Calculated properties

orthorhombic AgIO3 (#29), r2SCAN+rVV10 optimized structure by HSE06 hybrid DFT → calculated band gap 3.8 eV [experimental value: band gap 3.4 eV (approximate value)]
trigonal VNbBr6 (#162), using the NbVI6 cell parameters by HSE06+D3(BJ) → calculated band gap 1.4 eV
monoclinic Pb5SrTe6 (#12), +3% biaxial strain in (001), no Poisson relaxation by revPBE0 → calculated band gap 2.2 eV
ScPd (Pm-3m) by HSE06 hybrid DFT → calculated band gap 0.0 eV [experimental value: band gap 0 eV (CsCl type, a metal, no gap)]
tetragonal SnCuAg2Te4 (#121) by r2SCAN+rVV10 → calculated band gap 0.0 eV
tetragonal NiCaC (#131), using the CaNiN cell parameters by SOGGA → calculated band gap 0.0 eV
trigonal CuSrLiF6 (#149), +2.25% strain along [1-100], no Poisson relaxation by HSE06 hybrid DFT → calculated band gap 4.2 eV
orthorhombic Al2Co3Ge2 (#71), +1% biaxial strain in (100), no Poisson relaxation by DFT (PBEsol) → calculated band gap 0.0 eV
(SbxIn1−x)2S3 (x = 0.9375) (#62), random-alloy phase by HSE06 hybrid DFT → calculated band gap 1.8 eV
orthorhombic Bi2CaO4 (#43), (010) facet, 8.9 Å thin film by HSE12s → calculated band gap 3.3 eV
tetragonal FeWTi2 (#123) by r2SCAN meta-GGA → calculated band gap 0.0 eV
Ti2CoAl4 (Cm) by HSE12s → calculated band gap 0.0 eV
monoclinic NbGdO4 by HSE06 hybrid DFT → calculated band gap 5.2 eV [experimental value: band gap 4.93 eV (monoclinic fergusonite, powder, UV-vis diffuse reflectance)]
tetragonal InNaTe2 (#115) by WC → calculated band gap 0.6 eV
monoclinic PdAgCl6 (#15) by HSE06 hybrid DFT → calculated band gap 1.3 eV
orthorhombic AgCuFr2O4 (#38), ε_[100] = +2%, uniaxial by HSE06 hybrid DFT → calculated band gap 2.8 eV